At the DFT-r2SCAN level, Sc$_{3}$Fe$_{3}$GaGe$_{2}$ (P$\bar{6}$2m) shows a mean atomic volume of 16.5 Å^3/atom.
According to DFT-r2SCAN, BaCuZn$_{2}$F$_{8}$ (P$\bar{1}$) has a heat of formation of -2.72 eV per atom.
According to DFT-r2SCAN, a neutral Rh vacancy (site 5 of 5) in WRh$_{5}$ (Amm2) (W-rich limit, 36-atom supercell) has a ΔE$_{f}$ of 2.10 eV.
At the DFT-r2SCAN level, La$_{2}$GaGe (Amm2) shows a stiffness coefficient c$_{11}$ of 113 GPa, a stiffness coefficient c$_{12}$ of 35.0 GPa, a stiffness coefficient c$_{13}$ of 25.7 GPa, a stiffness coefficient c$_{22}$ of 106 GPa, a stiffness coefficient c$_{23}$ of 40.3 GPa and a stiffness coefficient c$_{33}$ of 114 GPa.
According to r2SCAN+rVV10, δ-tantalum mononitride (Fm$\bar{3}$m) (spin-unpolarized) has a mean atomic volume of 10.6 Å^3/atom. Experimentally, TaN (P6/mmm) has a volume of 11.28 Å³/atom (diffraction).
According to PBE0@PBE, half-Heusler LiMgBi has a calculated minimum vertical band gap of 1.761 eV. As measured, LiMgBi (F-43m) has a band gap of 0.4 eV (antifluorite type).
At the r2SCAN+U+rVV10 level, Cu$_{2}$CoF$_{8}$ (P$\bar{1}$) shows an E$_{hull}$ of 84 meV per atom and a ρ of 4.36 g/cm^3.
At the DFT-r2SCAN level, ScSeS (P2$_{1}$) shows a density of electronic states at ε$_{F}$ of 0.063 per eV per atom.
At the DFT-r2SCAN level, BaAu$_{2}$P$_{4}$ (Fddd) shows a mean atomic volume of 23.3 Å^3/atom. Measurements on BaAu2P4 (Fddd) find a volume of 22.54 Å³/atom (293 K, diffraction).
At the r2SCANh level, GaTiTaO$_{6}$ (P$\bar{4}$2$_{1}$m) shows a calculated minimum direct energy gap of 3.89 eV, a calculated fundamental gap including spin–orbit effects of 3.89 eV, a ρ of 6.81 g/cm^3 and a formation energy with respect to competing phases of 41 meV per atom.
According to r2SCAN+SOC, holes in NaSn(C2O4)F·H2O (P-1) has a thermoelectric power at 300 K and a carrier density of 1e+18 cm⁻³ of 622 uV/K, a thermoelectric power at 300 K and a carrier density of 1e+19 cm⁻³ of 424 uV/K, a thermoelectric power at 300 K and a carrier density of 1e+20 cm⁻³ of 232 uV/K and a thermoelectric power at 300 K and a carrier density of 1e+21 cm⁻³ of 68 uV/K.
According to SevenNet-l3i5 (machine-learned potential), FeCo$_{4}$Ni$_{8}$ (C2/m) (at 2 GPa) has a mean atomic volume of 10.7 Å^3/atom.